C15 ZrZn2 [Fd-3m] by PBE -> compression modulus 105 GPa
CaAl2C2 [P-3m1] by SevenNet-l3i5 (machine-learned potential) -> compression modulus 119 GPa
CaZnO2 [I4_1/amd] by SevenNet-0 (machine-learned potential) -> compression modulus 119 GPa
Na2ZnS2 [Ibam] by r²SCAN+rVV10 -> compression modulus 38 GPa
W3Ni [Pm-3m] by PBEsol -> compression modulus 294 GPa
In2GaAsSb2 [I-4m2] by PBEsol -> compression modulus 49 GPa
B20 CoSi [P213] by PET-OMAD-S (machine-learned potential) -> compression modulus 226 GPa; vs experimental value: bulk modulus = 207 GPa
GdAl2Si2C4 [P-3m1] by r²SCAN -> compression modulus 184 GPa
ZrNbBe4 [F-43m] by r²SCAN -> compression modulus 129 GPa
ZrPtGe [F-43m] by SCAN -> compression modulus 165 GPa
NbRu2 [I4/mmm] by PBEsol -> compression modulus 266 GPa
La3Os2N6 [I4/mmm] by r²SCAN -> compression modulus 205 GPa